First-principles data

[r2SCAN+rVV10] Te4Tl2Zn3 (Ibam, no. 72): volume = 29.9 Å³ per atom
[BEEF-vdW] Ba2SeSI2 (C2): volume = 40.1 Å³ per atom
[r2SCAN+U] Cu2Na2O6Po (C2/m, no. 12): volume = 13.0 Å³ per atom
[vdW-DF-cx] SrLaAsS (R3m): volume = 28.4 Å³ per atom
[r2SCAN+rVV10] Ca2NSrZn (P4/mmm, no. 123): volume = 24.7 Å³ per atom
[HSE06+D3] Ga2InSe2Te (P3m1, no. 156), under 1 GPa: volume = 27.4 Å³ per atom
[r2SCAN+rVV10] C5H8AgBrN2 (C2/m, no. 12): volume = 10.8 Å³ per atom; vs experiment: volume 11.50 Å³/atom (293 K, diffraction)
[GGA-PBEsol] bismuth metasilicate (Cmc21, no. 36), -1.5% biaxial strain parallel to (100): volume = 13.6 Å³ per atom
[r²SCAN] GdMgO4Sc (Pnma, no. 62): volume = 11.5 Å³ per atom
[r²SCAN] NiPd9V2 (P4/mmm, no. 123): volume = 14.4 Å³ per atom
[GGA-PBEsol] HfTi2Nb3 (C2/m): volume = 17.9 Å³ per atom
[r2SCAN+SOC] ordered Hg0.2Zn0.8S (I-4, no. 82), +1.6% biaxial strain parallel to (001): volume = 20.9 Å³ per atom
[r²SCAN] CsNa2Y2(BO3)(PO4)2 (Cmcm): volume = 14.5 Å³ per atom
[OFR2] antiperovskite Sr3SnO (Pm-3m): volume = 26.7 Å³ per atom
[r2SCAN+rVV10] O6TeTiTl2 (R3, no. 146): volume = 16.6 Å³ per atom
[N12] KTlO (C2/m), +1.6% uniaxial strain along [100]: volume = 24.0 Å³ per atom; vs experiment: unstrained KTlO (C2/m): volume 23.41 Å³/atom (diffraction)